We ran r2SCAN on InMnNa2Se4 [P2/m, No. 10] and found that its formation energy is -0.99 eV per atom. When Pt2Te [Cmcm] is calculated with r2SCAN+rVV10, the resistivity times mean free path along worst axis is 26.5 ×10⁻¹⁶ Ω m². When InZn4Ag3Ba2 [P-4m2, No. 115] is calculated with r2SCAN, the field gradient Vzz (Ba) is -1.11 ×10²¹ V/m², the field gradient's asymmetry (Ba) is 0.40, the quadrupole coupling size (Ba) is 6.31 MHz, the highest NQR line (Ba) is 3.24 MHz, the field gradient Vzz (In) is -6.11 ×10²¹ V/m² and the field gradient's asymmetry (In) is 0.00. When holes in Sr2ZnZrS5 [Cmc21] is calculated with HSE06 + SOC, the Seebeck coefficient at 300 K (doping 1e+18 per cm³) is 485 μV/K, the Seebeck coefficient at 300 K (doping 1e+19 per cm³) is 292 μV/K and the Seebeck coefficient at 300 K (doping 1e+20 per cm³) is 136 μV/K. We ran r2SCAN on Ag2B2SeS3 (20-1) [C2, No. 5] (outermost layer a half-occupied layer of Se, subsurface B) and found that its empty surface states below conduction bottom is 0.30 eV and its tensile surface stress averaged over directions is 1.1 N/m. When Ni4Co2Zr (101) [I4/mmm, No. 139] (7.3 Å film) is calculated with AM05, the net magnetic moment is 0.61 μB per atom. When Zn3Pd4La2 [Cmce, No. 64] is calculated with r2SCAN, the absorption of a small sphere in water (400 to 700 nm) is 17 μm²/μm³ and the absorption of a small sphere in water (700 to 1350 nm) is 5.9 μm²/μm³. We ran r2SCAN+rVV10 on NpGa2PbCl8 [P2/m, No. 10] and found that its formation energy is -1.49 eV per atom. We ran r2SCAN on Sn4AgCu3Sr2 [P-4m2, No. 115] and found that its states at the Fermi level is 0.38 per eV per atom. When TaLaCa2O6 [R-3, No. 148] (-1.6% biaxial strain in the (0001) plane) is calculated with r2SCAN (remark: without LO-TO splitting), the highest zone-center phonon frequency is 783 cm⁻¹. When VHf2 [I4/mcm, No. 140] is calculated with r2SCAN, the volume is 20.3 Å³ per atom. We ran r2SCAN + SOC on Pd2P2O7 [C2/c, No. 15] (remark: The undoped crystal's own electrons and holes change the coefficient by 10 μV/K or more up to 10¹⁹ per cm³ at 900 K, and the second set's often at heavier doping and lower temperature too. Those values, of which some even have their sign reversed, hang on the gap, and on giving electrons and holes the same relaxation time. r2SCAN usually makes a gap too narrow. HSE06 gives these bands a gap of 2.85 eV; The holes are so heavy that they may hop rather than move in bands, which the calculation assumes) and found that its undoped conductivity over relaxation time (best conducting, 600 K) is 0.00044 ×10¹⁸ per Ω m s, its undoped conductivity over relaxation time (best conducting, 900 K) is 0.025 ×10¹⁸ per Ω m s, its undoped conductivity over relaxation time (second, 600 K) is 0.00022 ×10¹⁸ per Ω m s, its undoped conductivity over relaxation time (second, 900 K) is 0.012 ×10¹⁸ per Ω m s, its undoped conductivity over relaxation time (third, 600 K) is 0.00015 ×10¹⁸ per Ω m s and its undoped conductivity over relaxation time (third, 900 K) is 0.0076 ×10¹⁸ per Ω m s. We ran r2SCAN on RuSc2B6 [Pbam, No. 55] and found that its plasma frequency is 1.88 eV, its rms Fermi velocity is 3.59 ×10⁵ m/s, its resistivity times mean free path is 55.1 ×10⁻¹⁶ Ω m², its lowest plasma frequency is 1.24 eV, its highest plasma frequency is 2.20 eV and its resistivity times mean free path along best axis is 41.7 ×10⁻¹⁶ Ω m². We ran r2SCAN on Ta3Fe8Pt [R3m] and found that its plasma frequency is 2.64 eV, its rms Fermi velocity is 2.17 ×10⁵ m/s, its resistivity times mean free path is 17.2 ×10⁻¹⁶ Ω m², its lowest plasma frequency is 2.19 eV, its highest plasma frequency is 2.83 eV and its resistivity times mean free path along best axis is 14.9 ×10⁻¹⁶ Ω m². When electrons as charge carriers in SnCu2BaS4 [P3121, No. 152] is calculated with HSE06 + SOC, the Seebeck coefficient at 600 K (doping 1e+18 per cm³) is -392 μV/K, the Seebeck coefficient at 600 K (doping 1e+19 per cm³) is -204 μV/K and the Seebeck coefficient at 600 K (doping 1e+20 per cm³) is -67 μV/K. When a-Hf0.58La0.21Si0.21Ox is calculated with r2SCAN+rVV10 (remark: a learned potential made the glass; this method failed its lab check; its conductivities tend to be low), the Allen-Feldman thermal conductivity (600 K) is 0.835 W/(m K). We ran HSE06 on Zr on Lu's site in Lu2WO6 [P212121] (site 4a at 0.01 0.1 0.47) (remark: further charges may be stable) and found that its transition level above valence band (+1/0) is 4.07 eV and its transition level below conduction band (+1/0) is 0.90 eV. When a H interstitial defect (H_i) in Ca3SiO [Pnma, No. 62] (in the growth that favours it most) is calculated with r2SCAN with HSE06 band edges (remark: further charges may be stable), the formation energy with Fermi level at valence band top (charge +1) is 0.72 eV and the formation energy with Fermi level at valence band top (charge -1) is 1.87 eV. We ran r2SCAN+rVV10 on PdK2P2 (010) [Cmcm, No. 63] (outermost layer K, subsurface 2 P, from the bulk band edges) (remark: The ionisation energy lies outside the usual range, so it may be wrong) and found that its surface electron affinity is 0.65 eV. We ran r2SCAN on Pt6CoGe [Fmmm, No. 69] and found that its states at the Fermi level per eV per atom of its element (Co 3d) is 0.44, its states at the Fermi level per eV per atom of its element (Pt 5d) is 0.69, its states at the Fermi level per eV per atom of its element (Ge 4s) is 0.099 and its states at the Fermi level per eV per atom of its element (Ge 4p) is 0.12. We ran r2SCAN on Ag3Zr2F14 [P-1] and found that its elastic constant (C11) is 40.3 GPa, its elastic constant (C12) is 29.3 GPa, its elastic constant (C13) is 28.0 GPa, its elastic constant (C22) is 65.6 GPa, its elastic constant (C23) is 31.9 GPa and its elastic constant (C33) is 79.3 GPa. When Mg5BaP4 [P-3m1, No. 164] (+1.5% uniaxial strain along [1-100]) is calculated with vdW-DF2, the energy relative to the unstrained cell is 0.393 meV/atom and the uniaxial stress, positive in tension is 0.457 GPa. When InNa2I3 [Immm, No. 71] is calculated with LDA, the volume is 33.9 Å³ per atom. We ran r2SCAN on GaTa4C2S [P-6m2, No. 187] and found that its volume is 13.9 Å³ per atom. We ran r2SCAN on La6Pt13Al4 [Im-3m] and found that its states at Fermi level with spin-orbit coupling is 0.27 per eV per atom and its cohesive energy with spin-orbit coupling is 5.71 eV/atom. When I4/mmm Sr4As2O(001) on P-3m1 La2O3(0001) is calculated with r2SCAN+rVV10, the work of separation is 0.784 J/m², the shortest distance across is 2.43 Å and the interface dipole is 0.238 eV. We ran HSE06 on Au2TaMg [Pmmm, No. 47] and found that its lowest optical phonon at the zone centre (negative if imaginary) is 73.15 cm⁻¹. When B2 ZnY is calculated with r2SCAN, the formation energy is -0.39 eV per atom. Experimentally, it has a formation enthalpy of -89.7 kJ/mol, or -0.465 eV per atom (extrapolated from higher temperatures, at 298 K, from the vapour pressure of zinc). When the (0001) surface of Mn2FeRuO6 [R3] is calculated with r2SCAN+U, the surface energy is 0.96 J/m². When Zr2Pd2InSb [I-42d] is calculated with r2SCAN, the hole mass (in the ab plane) is 0.95 m_e and the hole mass (along c) is 1.2 m_e. We ran LDA on Mg2FeH6 [Fm-3m] (at 5 GPa) and found that its volume is 6.5 Å³ per atom. Measurements on Mg2FeH6 (Fm-3m) at ambient pressure find a volume of 7.38 Å³/atom (diffraction). When GaNaF4 [Pbcn, No. 60] is calculated with r2SCAN, the formation energy is -2.98 eV per atom.